DFT results

r²SCAN gives InSc6Zn5 [No. 71] a formation energy of -0.43 eV per atom.
r²SCAN predicts that CaInSn4 [Immm] has a formation energy of -0.21 eV per atom.
r²SCAN+SOC gives AsB [No. 194] (remark: doubtful: it includes the strain energy of another functional's geometry) a formation energy of 1.04 eV per atom.
optB86b-vdW gives HfRh [Pm-3m] a formation energy of -0.84 eV per atom. Experimentally, it has a formation enthalpy of -191.6 kJ/mol, or -0.9929 eV/atom (experimental value quoted from Topor and Kleppa).
PBEsol predicts that spinel Ag2MoO4 has a formation energy of -1.14 eV per atom. In the lab, Ag2MoO4 (Fd-3m) shows a formation enthalpy of -206.6 kcal/mol (298 K).
r²SCAN+U gives Cr3Mn3O16Ti2 [No. 1] a formation energy of -2.19 eV per atom.
r²SCAN predicts that Zn3Sc2N4 [P4/mmm] has a formation energy of -0.72 eV per atom.
r²SCAN+rVV10 predicts that C9H6N3O7Tb [No. 2] has a formation energy of -0.85 eV per atom.
r²SCAN predicts that AgIn4LaMg [No. 123] has a formation energy of -0.35 eV per atom.
rev-vdW-DF2 predicts that Ag6CaSn2 [No. 123] (remark: doubtful: it includes the strain energy of another functional's geometry) has a formation energy of -0.13 eV per atom.
r²SCAN gives Nb5Ta2Ti4 [No. 2] a formation energy of 0.04 eV per atom.
BLYP predicts that Cl5KPb2 [No. 14] has a formation energy of -1.48 eV per atom.
HSE06 gives AgPt3 [No. 47] (remark: doubtful: it includes the strain energy of another functional's geometry) a formation energy of 0.01 eV per atom.
r²SCAN predicts that Ba9Na2Ni4O18 [No. 150] has a formation energy of -2.10 eV per atom.
r²SCAN gives OsReTaTi [No. 166] a formation energy of -0.63 eV per atom.
PBEsol predicts that C2InSZr4 [No. 187] has a formation energy of -1.15 eV per atom.
RPA@r²SCAN predicts that wurtzite CSi (wurtzite-type initial configuration) has a formation energy of -0.34 eV per atom. In the lab, CSi (phase not stated) shows a formation enthalpy of -67 kJ/mol (298 K).
PBEsol predicts that Ba2Zn3 [No. 166] has a formation energy of -0.07 eV per atom.
r²SCAN+SOC gives Al3SnTa2 [No. 69] a formation energy of 0.01 eV per atom.
r²SCAN+rVV10 predicts that AlGd3O6 [No. 36] has a formation energy of -3.69 eV per atom.
LDA predicts that H4Sn [No. 217] (remark: doubtful: it includes the strain energy of another functional's geometry) has a formation energy of 0.19 eV per atom.
r²SCAN predicts that a substitutionally disordered alloy of In0.208La1.792O3 [No. 206] has a formation energy of -3.46 eV per atom.
r²SCAN gives Ba5IrAg [C2/c] a formation energy of -0.18 eV per atom.
r²SCAN gives CoH6Li3 [No. 12] a formation energy of -0.36 eV per atom.